{"formula": "Ta5Ru6Sb", "sg": "Immm", "xc": "r²SCAN", "shear modulus μ [GPa]": 97.6, "Young's modulus E [GPa]": 260, "Poisson's ratio σ": 0.33, "mass density [g/cm^3]": 14.3, "inverse volume compressibility [GPa]": 261, "A_U": 0.09}
{"formula": "monoclinic NiVO4", "sg": "C2/m, monoclinic", "xc": "r2SCAN+U", "shear modulus μ [GPa]": 56, "Young's modulus E [GPa]": 147}
{"formula": "triclinic Nb2F13", "sg": "P-1, triclinic", "xc": "r2SCAN+rVV10", "shear modulus μ [GPa]": 7.5, "Young's modulus E [GPa]": 18.8, "Poisson's ratio σ": 0.26, "mass density [g/cm^3]": 3.56, "inverse volume compressibility [GPa]": 12.5, "A_U": 2.3}
{"formula": "monoclinic HfZr2Pd4As4", "sg": "Pm, monoclinic", "xc": "r²SCAN", "shear modulus μ [GPa]": 55.8, "Young's modulus E [GPa]": 147, "Poisson's ratio σ": 0.32, "mass density [g/cm^3]": 9.04, "inverse volume compressibility [GPa]": 133, "A_U": 0.21}
{"formula": "rhombohedral Th4AuAs3", "sg": "R-3m, rhombohedral", "xc": "r2SCAN+rVV10", "shear modulus μ [GPa]": 41, "Young's modulus E [GPa]": 108}
{"formula": "triclinic CaCo2(P2O7)2", "sg": "P1, triclinic", "xc": "r2SCAN+U", "shear modulus μ [GPa]": 47.6, "Young's modulus E [GPa]": 120, "Poisson's ratio σ": 0.26, "mass density [g/cm^3]": 3.38, "inverse volume compressibility [GPa]": 79.8, "A_U": 0.71}
{"formula": "monoclinic Pt12(BF4)(PO4)(SO4)10", "sg": "P2, monoclinic", "xc": "r²SCAN", "shear modulus μ [GPa]": 17, "Young's modulus E [GPa]": 44}
{"formula": "orthorhombic Sc5Ir6Al", "sg": "Immm, orthorhombic", "xc": "r²SCAN", "shear modulus μ [GPa]": 92.5, "Young's modulus E [GPa]": 239, "Poisson's ratio σ": 0.29, "mass density [g/cm^3]": 12.1, "inverse volume compressibility [GPa]": 190, "A_U": 0.03}
{"formula": "orthorhombic LaIn2", "sg": "Imma, orthorhombic", "xc": "r²SCAN", "shear modulus μ [GPa]": 33, "Young's modulus E [GPa]": 82}
{"formula": "MgPt2In4", "sg": "R-3m", "xc": "r²SCAN", "shear modulus μ [GPa]": 23.4, "Young's modulus E [GPa]": 63.1, "Poisson's ratio σ": 0.35, "mass density [g/cm^3]": 9.07, "inverse volume compressibility [GPa]": 70.7, "A_U": 0.58}
{"formula": "tetragonal Zr4AgZn5", "sg": "P4/mmm, tetragonal", "xc": "r²SCAN", "shear modulus μ [GPa]": 41.7, "Young's modulus E [GPa]": 111, "Poisson's ratio σ": 0.33, "mass density [g/cm^3]": 7.47, "inverse volume compressibility [GPa]": 111, "A_U": 2.3}
{"formula": "Ga3AlO6", "sg": "P-1", "xc": "r²SCAN", "shear modulus μ [GPa]": 87.6, "Young's modulus E [GPa]": 228, "Poisson's ratio σ": 0.30, "mass density [g/cm^3]": 5.42, "inverse volume compressibility [GPa]": 187, "A_U": 0.87}
{"formula": "monoclinic CaLa2HfAs4", "sg": "P2/m, monoclinic", "xc": "r2SCAN+rVV10", "shear modulus μ [GPa]": 48.2, "Young's modulus E [GPa]": 120, "Poisson's ratio σ": 0.24, "mass density [g/cm^3]": 6.44, "inverse volume compressibility [GPa]": 77.5, "A_U": 0.78}
{"formula": "hexagonal CaSmHf3N5", "sg": "P6_3mc, hexagonal", "xc": "r²SCAN", "shear modulus μ [GPa]": 134, "Young's modulus E [GPa]": 329}
{"formula": "monoclinic CaVSi2O6", "sg": "C2/c, monoclinic", "xc": "r2SCAN+U", "shear modulus μ [GPa]": 64.9, "Young's modulus E [GPa]": 164, "Poisson's ratio σ": 0.27, "mass density [g/cm^3]": 3.57, "inverse volume compressibility [GPa]": 111, "A_U": 0.79}
{"formula": "Ba2AgZn3Sn4", "sg": "P-4m2", "xc": "r²SCAN", "shear modulus μ [GPa]": 24.5, "Young's modulus E [GPa]": 63.4, "Poisson's ratio σ": 0.29, "mass density [g/cm^3]": 6.76, "inverse volume compressibility [GPa]": 51.1, "A_U": 0.11}
{"formula": "hexagonal CoGa2Al6", "sg": "P-62m, hexagonal", "xc": "r²SCAN", "shear modulus μ [GPa]": 44, "Young's modulus E [GPa]": 113}
{"formula": "Sc2Cr2Ge2C", "sg": "I4/mmm", "xc": "r²SCAN", "shear modulus μ [GPa]": 72.6, "Young's modulus E [GPa]": 176, "Poisson's ratio σ": 0.21, "mass density [g/cm^3]": 5.32, "inverse volume compressibility [GPa]": 101, "A_U": 0.31}
{"formula": "orthorhombic magnesium ferrite", "sg": "Imma, orthorhombic", "xc": "r2SCAN+U", "shear modulus μ [GPa]": 83.4, "Young's modulus E [GPa]": 217, "Poisson's ratio σ": 0.30, "mass density [g/cm^3]": 4.52, "inverse volume compressibility [GPa]": 184, "A_U": 0.27, "experiment": "MgFe2O4 (alloy, Fd-3m): shear modulus = 80.1 GPa (ultrasonics at 300 MPa); MgFe2O4 (inverse spinel, Fd-3m): bulk modulus = 182 GPa (powder); MgFe2O4 (spinel, Fd-3m): density = 4.52 g/cm³ (given as specific gravity)"}
{"formula": "triclinic ZnIn3AsSe4", "sg": "P1, triclinic", "xc": "r2SCAN+rVV10", "shear modulus μ [GPa]": 20, "Young's modulus E [GPa]": 51}
{"formula": "triclinic Li7P3S11", "sg": "P-1, triclinic", "xc": "r²SCAN", "shear modulus μ [GPa]": 10.8, "Young's modulus E [GPa]": 28.3, "Poisson's ratio σ": 0.31, "mass density [g/cm^3]": 1.93, "inverse volume compressibility [GPa]": 24.4, "A_U": 1.1}
{"formula": "tetragonal HfFeBC", "sg": "P4/nmm, tetragonal", "xc": "r²SCAN", "shear modulus μ [GPa]": 133, "Young's modulus E [GPa]": 336, "Poisson's ratio σ": 0.26, "mass density [g/cm^3]": 10.1, "inverse volume compressibility [GPa]": 231, "A_U": 0.63}
{"formula": "Ti2AlN", "sg": "P63/mmc", "xc": "r²SCAN", "shear modulus μ [GPa]": 130, "Young's modulus E [GPa]": 310, "experiment": "shear modulus = 124 GPa (MAX phase, hexagonal), Young's modulus = 277 GPa (211 MAX phase)"}
{"formula": "tetragonal CoRhIr6", "sg": "P4/mmm, tetragonal", "xc": "r²SCAN", "shear modulus μ [GPa]": 206, "Young's modulus E [GPa]": 513, "Poisson's ratio σ": 0.25, "mass density [g/cm^3]": 19.8, "inverse volume compressibility [GPa]": 337, "A_U": 0.24}